First-principles data

IMgO<sub>6</sub>Tl (P312, No. 149) was studied in PBEsol, where its volume per atom equals 12.2 Å3/atom.
Within r²SCAN, YCuO2 (P4/mmm) is found to have a volume per atom of 11.8 Å3/atom.
Cl<sub>7</sub>K<sub>3</sub>Mn (P4/mbm, No. 127) was studied in r2SCAN+U+rVV10, where its volume per atom equals 26.5 Å3/atom.
GeO<sub>4</sub>Sr<sub>2</sub> (Fddd, No. 70) was studied in rigid-ion Morse (force field), where its volume per atom equals 16.6 Å3/atom.
GaGeZr<sub>6</sub> (P-6m2, No. 187) was studied in r²SCAN, where its volume per atom equals 20.5 Å3/atom.
Al<sub>3</sub>Pt<sub>2</sub>RhZr<sub>3</sub> (P-62m, No. 189) was studied in r²SCAN, where its volume per atom equals 17.6 Å3/atom.
Within PBEsol, Al<sub>3</sub>BN<sub>2</sub>P<sub>2</sub> (P3m1, No. 156) is found to have a volume per atom of 13.1 Å3/atom.
MgB2O4 (I4/m) was studied in MACE-MPA-0 (machine-learned potential), where its volume per atom equals 10.2 Å3/atom.
Al<sub>6</sub>Co<sub>3</sub>Ni (Amm2, No. 38) was studied in PET-OMat-S (machine-learned potential), where its volume per atom equals 12.5 Å3/atom.
Within HSE06+D3, MoS2 (P63/mmc) is found to have a volume per atom of 16.6 Å3/atom. In the lab, it shows a volume of 17.86 Å³/atom (diffraction).
A substitutionally disordered alloy of Al<sub>3.5</sub>Fe<sub>0.5</sub>C<sub>3</sub> (R-3m, No. 166) was studied in r²SCAN, where its volume per atom equals 11.5 Å3/atom.
Within r2SCAN+rVV10, C13H17NO2Se (P-1) is found to have a volume per atom of 9.4 Å3/atom.
Hf<sub>3</sub>PtSb<sub>2</sub>Zr<sub>3</sub> (P-62m, No. 189) (+2% biaxial strain parallel to (0001)) was studied in PET-OMat-S (machine-learned potential), where its volume per atom equals 22.1 Å3/atom.
ordered Cs<sub>0.5</sub>K<sub>1.5</sub>ZnSn (Pm, No. 6) was studied in r²SCAN, where its volume per atom equals 37.7 Å3/atom.
Within r²SCAN, Ga<sub>2</sub>MoO<sub>5</sub> (P-1, No. 2) is found to have a volume per atom of 11.3 Å3/atom.
Within r²SCAN, BiCoZr (F-43m, No. 216) (uniaxial strain ε = -2% along [110]) is found to have a volume per atom of 19.6 Å3/atom.